Computed values

With r2SCAN+rVV10, we obtain for pyrochlore yttrium dititanate a volume of 11.6 Å³/atom. Measurements on it find a volume of 11.70 Å³/atom (293 K, diffraction).